Simulation summary

formula	symmetry	method	remark	result	lab value
La2Cr2C3	C2/m	DFT-r2SCAN	-	Neel temperature 318 K; mean field temperature 487 K; Curie Weiss temperature 184 K; magnon bandwidth 434 meV	-
barium cuprate	C2/m	r²SCAN+U	-	Neel temperature 5.9 K; mean field temperature 8.4 K; Curie Weiss temperature -13 K; magnon bandwidth 5.6 meV; fastest magnon speed 3.5 km/s; slowest magnon speed 0.96 km/s	-
gadolinium scandate	Imma	DFT-r2SCAN	-	Neel temperature 4.8 K; mean field temperature 7.6 K; Curie Weiss temperature -5.1 K; magnon bandwidth 0.60 meV; fastest magnon speed 0.20 km/s; slowest magnon speed 0.14 km/s	GdScO3 (Pnma): Néel temperature 2.6 K (by magnetisation and heat capacity, on a single crystal), Curie-Weiss temperature -6 K (approximate, Curie-Weiss fit 1.2-80 K, magnetic susceptibility)
zinc osmium oxide (ZnOs2O6)	P42/mnm	DFT-r2SCAN	With all its spins parallel, the crystal lies 93 meV per spin above this order in r2SCAN, which is far less than in the model. So its spins don't follow the model, and none of these values can be relied on	Neel temperature 729 K; mean field temperature 1060 K; Curie Weiss temperature -1140 K; magnon bandwidth 285 meV; fastest magnon speed 100 km/s; slowest magnon speed 81 km/s	-
magnesium manganese iron oxide (Mg6MnFeO8)	P4/mmm	DFT-r2SCAN	-	Neel temperature 325 K; mean field temperature 458 K; Curie Weiss temperature -462 K; magnon bandwidth 65 meV; fastest magnon speed 22 km/s	-
BaCo2Ga2	Fddd	DFT-r2SCAN	The state that began with all its spins parallel has lost its moments, and lies 53 meV per spin above this order in r2SCAN, which is far less than parallel spins do in the model. So its spins don't follow the model, and none of these values can be relied on	Neel temperature 223 K; mean field temperature 442 K; Curie Weiss temperature -742 K; magnon bandwidth 311 meV; fastest magnon speed 120 km/s	-
NaCr2MoF8	C2/m	r²SCAN+U	-	Neel temperature 30 K; mean field temperature 46 K; Curie Weiss temperature 6.0 K; magnon bandwidth 9.2 meV; fastest magnon speed 1.2 km/s; slowest magnon speed 0.71 km/s	-
yttrium copper oxide (YCu7O12)	Im-3	DFT-r2SCAN	-	Neel temperature 501 K; mean field temperature 684 K; Curie Weiss temperature -691 K; magnon bandwidth 357 meV; fastest magnon speed 110 km/s	-
FeTiO3	Cmcm	r²SCAN+U	-	Neel temperature 27 K; mean field temperature 40 K; Curie Weiss temperature -19 K; magnon bandwidth 6.7 meV; fastest magnon speed 1.8 km/s; slowest magnon speed 1.2 km/s	FeTiO3 (ilmenite, R-3): Néel temperature -215 °C, Curie-Weiss temperature 17 K
cadmium manganese sulfide (Cd3MnS4)	P-43m	r²SCAN+rVV10	-	Neel temperature 8.0 K; mean field temperature 18 K; Curie Weiss temperature -53 K; magnon bandwidth 3.5 meV	-